DFT results

- LiHS [Ama2, no. 40]: r²SCAN volume 15.7 A^3/atom; vs experiment: volume = 15.90 Å³/atom (diffraction)